Calculated properties

## magnesium mercury telluride (Mg3HgTe4) (space group P-43m), at a pressure of 4 GPa
B1WC results
theoretical minimum direct energy gap: 2.201 eV

## potassium magnesium bromide (K2Mg3Br8) (space group C2/m)
r²SCAN+rVV10 shifted to the HSE06 gap results
static refractive index n(0): 1.72
optical dielectric constant: 2.96
n at 589 nm: 1.75
Δn (long-wavelength limit): 0.004
birefringence at a wavelength of 589 nm: 0.005
Abbe number V_d: 38

## PbBiCuTeSe2 (space group Pnma)
HSE06 results
magnetization M: 0.00 μ_B/atom

## magnesium zinc oxide (MgZnO2) (space group Pmc2_1)
r²SCAN results
incompressibility: 137 GPa

## zinc-blende gallium(III) arsenide, selenium–vacancy complex (Se_{As}–V_{As})
HSE06 results
remark: Se_As–v_As can rearrange into a lower defect
metastable (+/2+) CTL above the VBM: 0.60 eV
metastable (+/2+) CTL below the CBM: 0.75 eV

## Heusler Pd2HfAl (space group Fm-3m)
r²SCAN results
volume per atom: 16.3 Å^3/atom

## AmI3 (americium triiodide) (space group Cmcm)
HSE06 results
theoretical bandgap energy: 0.64 eV

## cesium iridium selenide (CsIrSe2) (space group R3m)
PET-OMat-S (machine-learned potential) results
lowest zone-center optical phonon frequency (negative if imaginary): 55.27 1/cm
average lattice thermal conductivity at 300 K: 4.354 W/m·K
lattice contribution to the thermal conductivity normal to the c axis at 300 K: 5.921 W/m·K
lattice contribution to the c-axis thermal conductivity at 300 K: 1.220 W/m·K
mean κ_lat of the monoisotopic crystal at T = 300 K: 4.449 W/m·K

## BaIn2F8 (space group C2/m), electrons
HSE06+SOC results
thermoelectric power (TEP) at 300 K with doping of 1e+18 per cubic centimetre: -399 uV/K
thermoelectric power (TEP) at 300 K with doping of 1e+19 per cubic centimetre: -208 uV/K
thermoelectric power (TEP) at 300 K with doping of 1e+20 per cubic centimetre: -66 uV/K

## C8H14S4 (space group P-1)
HSE06 results
theoretical E_g^dir: 4.78 eV
theoretical electronic band gap E_g with SOC included: 4.77 eV

## trigonal Ti3O(10-10)/orthorhombic Nb3B4(001) junction
r²SCAN+rVV10 results
separation work: 3.88 J/m^2
minimum interfacial distance: 2.15 Å
contact potential difference (CPD): -0.90 eV

## KAlSiO4 (space group P31c)
r²SCAN results
c_v at 298 K: 0.745 kJ/(kg K)

## Ni-Rh-Zn compound Ni5RhZn4 (space group P4/mmm)
r²SCAN results
volume per atom: 11.7 Å^3/atom

## C5H4N2O2 (space group P2_1/m)
rVV10 results
theoretical minimum direct energy gap: 2.717 eV

## Li4Ni2OF7 (space group Cm)
r²SCAN+U shifted to the HSE06 gap results
refractive index along a* (λ = 589 nm): 1.50
c-axis refractive index at 589 nm: 1.54
n_b(589 nm): 1.65

## K2Si2O5 (potassium disilicate) (space group Cc), silicon-site boron (B_{Si}), 4a (0.34, 0.48, 0.64)
r²SCAN with HSE06 band edges results
no-phonon line energy for electron trapping by the defect in charge state 0: 3.98 eV
reorganization energy for electron capture by the q = 0 defect: 1.62 eV
mean phonon energy ħω for electron capture at q = 0: 88 meV
lower limit on the Huang–Rhys factor for electron capture by a center of charge 0: 18.4
classical NMP barrier (e⁻ capture, initial charge state 0): 0.85 eV
PL band maximum ħω_max for radiative capture of a CBM electron in charge state 0: 2.35 eV

## Ca3Sb2 (calcium antimonide) (space group P-3m1)
HSE06 results
theoretical bandgap energy: 1.33 eV

## CaMo(BO3)2 (space group C2/c)
r²SCAN+U results
energy offset ΔE to the next same-spin valence band: 0.07 eV

## rhodium molybdenum oxide (Rh2MoO6) (space group P4_2/mnm), (001) slab, a half layer of MoO2 termination above 2 O
r²SCAN results
mean in-plane tensile surface stress: -1.8 N/m

## monoclinic PaCl5(110)/cubic Si(111) junction
r²SCAN+rVV10 results
minimum interfacial distance: 2.20 Å

## rock-salt scandium monosulfide (space group Fm-3m)
GGA-PBEsol results
volume per atom: 17.0 Å^3/atom
lab value: volume = 17.23 Å³/atom (diffraction)

## Ag3OsI2Br6 (space group C2/m)
r²SCAN+rVV10 results
average QTAIM charge of Ag: 0.49 e
average QTAIM charge of Os: 1.14 e
average QTAIM charge of I: -0.25 e
average QTAIM charge of Br: -0.35 e

## Ga3BN2P2 (space group P3m1), (11-20) slab, 8.3 Å thick film
r²SCAN results
valence band maximum below the vacuum level: 5.18 eV

## beryllium magnesium tin arsenide (BeMgSn2As4) (space group I-4)
GGA-PBEsol results
lowest zone-center optical phonon frequency (negative if imaginary): 64.63 1/cm

## AgCuVO4 (space group I-4)
r²SCAN+U results
E above hull: 62 meV/atom
density ρ: 4.87 g/cc

## FeSi2 (iron disilicide) (space group P4/mmm), silicon-site rhenium (Re_{Si}), 1 in every 16 substituted
PBEsol+DMFT results
largest paramagnetic-state d-shell local moment at long times: 0.222 Bohr magnetons
largest instantaneous d-electron local moment: 1.603 Bohr magnetons

## Y2CuO4 (space group I4/mmm)
HSE06 results
optical dielectric constant: 4.51
real part of the refractive index: 2.12
birefringence magnitude: 0.276
reflectance in the transparent region below the gap: 0.129
electronic part of the polarisability (α_el): 11.1 Å³ per formula unit

## Ag2SiS3 (space group P2_1/c)
HSE06 results
theoretical bandgap energy: 2.52 eV

## Ti3Ag2N2 (space group R-3m), (0001) surface
r²SCAN results
E_vac − E_F: 3.94 eV

## cesium mercury chromium bromide (Cs2Hg2CrBr4) (space group I4/mmm)
r²SCAN+rVV10 results
size of the spin moment per chromium atom with spin-orbit interaction included: 3.43 Bohr magnetons

## L12 Pt3Sn (space group Pm-3m)
GGA-PBEsol results
lowest zone-center optical phonon frequency (negative if imaginary): 90.79 1/cm

## orthorhombic BiBO
r²SCAN results
Fröhlich polaron constant α of conduction electrons: 4.43
polaronic binding energy of a conduction electron: 279 meV
m*_pol (electron): 6.4 m0
mean energy of the longitudinal polar phonons: 59 meV